formula & symmetry & system & observed & method & remark & result \\
\hline
Ba1 Ge1 Sr1 & Pnma, orthorhombic & - & - & DFT (r2SCAN) & - & phonon free energy F$_{ph}$(50 K) 15 meV atom⁻¹; phonon free energy F$_{ph}$(100 K) 7 meV atom⁻¹; phonon free energy F$_{ph}$(200 K) -26 meV atom⁻¹; phonon free energy F$_{ph}$(298 K) -70 meV atom⁻¹; phonon free energy F$_{ph}$(600 K) -251 meV atom⁻¹; phonon free energy F$_{ph}$(1000 K) -550 meV atom⁻¹ \\
Cs2 Sn1 Te4 Zn2 & C2/m, monoclinic & (010) surface plane, 4.5 Å slab & - & DFT (PBEsol) & - & E$_{vac}$ − E$_{CBM}$ 2.84 eV \\
amorphous Al42Si27B18P13 oxide & - & - & - & r2SCAN+rVV10 & a learned potential made the glass & density 2.431 g/cc; Young's modulus (Y) 71.774 GPa; average cation CN 3.958; average distance between bonded atoms 1.644 Å; formation energy -2.885 eV per atom \\
N1 V3 Zn2 & P4$_1$32, cubic & electrons & - & r2SCAN + spin-orbit coupling & The undoped crystal's own electrons and holes change the coefficient by 10 μV/K or more up to 10²¹ per cm³ at 300 K, up to 10²¹ at 600 K and up to 10²¹ at 900 K, and the second set's often at heavier doping and lower temperature too. Those values, of which some even have their sign reversed, hang on the overlap, and on giving electrons and holes the same relaxation time. r2SCAN can close a real gap. HSE06 gives these bands no gap & thermoelectric power at room temperature and a carrier density of 1e+18 cm⁻³ -37 μV/K; thermoelectric power at room temperature and a carrier density of 1e+19 cm⁻³ -37 μV/K; thermoelectric power at room temperature and a carrier density of 1e+20 cm⁻³ -39 μV/K; thermoelectric power at room temperature and a carrier density of 1e+21 cm⁻³ -40 μV/K \\
Ru4ZrGe3 & Im-3m & - & - & DFT (PBEsol) & - & volume per atom 14.2 A^3/atom \\
C$_7$H$_5$P & Pc, monoclinic & +1% [010] uniaxial strain & - & HSE06+BSE & doubtful: the cell may not be fully relaxed & E$_b$^exc of the direct-exciton ground state 1.676 eV \\
SrNi3Ge2 & C2/m & - & - & DFT (r2SCAN) & - & average partial charge on strontium by Bader partitioning 1.35 e; average partial charge on nickel by Bader partitioning -0.19 e; average partial charge on germanium by Bader partitioning -0.39 e \\
Ag1 Ba2 Pd1 & P2$_1$/m, monoclinic & - & - & DFT (r2SCAN) & - & unscreened free-carrier plasma energy ħω_p 3.51 eV; smallest principal Drude plasma energy ħω_p 3.12 eV; lowest plasmon frequency 5.57 eV; solar-weighted absorptance of an optically thick sample 52 %; luminous transmittance of a 10 nm thick film 40 %; width of the energy range where the principal components of Re ε differ in sign 0.00 eV \\
Ac1 H3 O3 & P6$_3$/m, hexagonal & - & - & DFT (r2SCAN) & - & electron mass m* in the basal (ab) plane 0.54 m₀; electron effective mass m$_e$* along the c direction 0.48 m₀ \\
Cr1 Ir6 W1 & P4/mmm, tetragonal & - & - & DFT (r2SCAN) & - & first-neighbor distance r(Ir–Ir) 2.71 Å; d$_{NN}$(Cr–Ir) 2.72 Å; d$_{NN}$(W–Ir) 2.72 Å \\
Ga2 Pt9 Ti1 & P4/mmm, tetragonal & - & - & DFT (r2SCAN) & - & DOS at E$_F$ 0.58 per eV per atom \\
Pt9InGa2 & P4/mmm & - & - & DFT (r2SCAN) & - & imaginary part of the interband dielectric function at 3 eV 15; imaginary part of the interband dielectric function at 5 eV 7.3 \\
Cd1 Ga1 P1 S1 & R3m, rhombohedral & V$_{\mathrm{Cd}}$, growth conditions most conducive to defect formation & - & r2SCAN with HSE06 band edges & further charges may be stable & formation energy at the VBM for charge state -2 3.83 eV \\
tin diselenide & P2$_1$/c, monoclinic & - & SnSe2 (P-3m1): smallest direct gap = 1.62 eV (optical measurement); SnSe2 (trigonal, P-3m1): density = 6.01 g/cm³ & HSE06+D3 & - & theoretical smallest valence-to-conduction band separation at the same k-point 2.10 eV; density 5.16 g/cc; E$_{compound}$ − E$_{competing}$ phases 109 meV atom⁻¹ \\
Cs1 P2 Rb1 Yb2 & P4mm, tetragonal & - & - & hybrid DFT (HSE06) & - & theoretical smallest valence-to-conduction band separation at the same k-point 1.64 eV; theoretical fundamental gap including spin–orbit effects 1.08 eV; theoretical direct gap E$_g$,dir with spin-orbit coupling included 1.12 eV \\
Ca4GaBi & C2/c & - & - & DFT (r2SCAN) & - & orbital-resolved DOS at E$_F$ for Ca 3d (eV⁻¹ per Ca atom) 0.14; orbital-resolved DOS at E$_F$ for Ga 4s (eV⁻¹ per Ga atom) 0.025; orbital-resolved DOS at E$_F$ for Ga 4p (eV⁻¹ per Ga atom) 0.20; orbital-resolved DOS at E$_F$ for Bi 6s (eV⁻¹ per Bi atom) 0.012; orbital-resolved DOS at E$_F$ for Bi 6p (eV⁻¹ per Bi atom) 0.035 \\
K2 Nb1 O6 Ta1 & P4mm, tetragonal & - & KTa0.5Nb0.5O3 (alloy): band gap = 3.6 eV & hybrid DFT (HSE06) & - & theoretical smallest valence-to-conduction band separation at the same k-point 3.23 eV; theoretical fundamental gap including spin–orbit effects 3.18 eV; theoretical direct gap E$_g$,dir with spin-orbit coupling included 3.22 eV \\
Ba2 Ge3 Zn6 & P$\bar{6}$2m, hexagonal & - & - & DFT (r2SCAN) & - & elastic tensor component C$_{11}$ 90.2 GPa; elastic tensor component C$_{12}$ 38.6 GPa; elastic tensor component C$_{13}$ 29.4 GPa; elastic tensor component C$_{33}$ 113 GPa; elastic tensor component C$_{44}$ 39.2 GPa \\
In2 Mo1 O6 & P4$_2$/mnm, tetragonal & at a temperature of 300 K & - & DFT (r2SCAN) & - & lattice contribution to the thermal conductivity 7.9 W/mK; lattice thermal conductivity κ$_{pure}$ of isotopically pure material 8.0 W/mK; lattice thermal conductivity at a grain size of 100 nm 5.7 W/mK; thermal diffusivity due to phonons 3.0 mm²/s; isochoric volumetric heat capacity 2.61 MJ/(m³ K); anharmonic linewidth/frequency (heat-capacity-weighted, %) 3.4 \\
Ca1 O6 Sn2 Sr1 & Pmc2$_1$, orthorhombic & - & - & DFT (r2SCAN) & - & theoretical direct gap E$_g$,dir with spin-orbit coupling included 3.01 eV \\
chalcopyrite GaAlAs2 & I-42d & - & - & r2SCAN+rVV10 & - & shear modulus 46 GPa; Young's modulus (Y) 115 GPa \\
Ni1 Np1 Se3 Tl1 & P2$_1$/m, monoclinic & 237Np Mössbauer spectrum & - & r2SCAN+rVV10 & - & Np Mössbauer shift δ (w.r.t. NpAl$_2$) 11 mm/s \\
Li2NiW2O8 & P-1 & - & - & r2SCAN+U & - & mean Bader basin volume V$_{Bader}$ of Li 2.9 Å3; mean Bader basin volume V$_{Bader}$ of Ni 8.8 Å3; mean Bader basin volume V$_{Bader}$ of W 8.9 Å3; mean Bader basin volume V$_{Bader}$ of O 12.7 Å3 \\
calcium magnesium silicide & Pnma, orthorhombic & - & - & DFT (r2SCAN) & - & centroid of the phonon DOS 204 1/cm; Debye temperature Θ$_D$ based on the mean phonon frequency ⟨ω⟩ 392 K; largest phonon band gap 0 1/cm; zero-point energy correction 38.0 meV atom⁻¹; constant-volume specific heat capacity at 298 K 0.742 kJ/(kg K) \\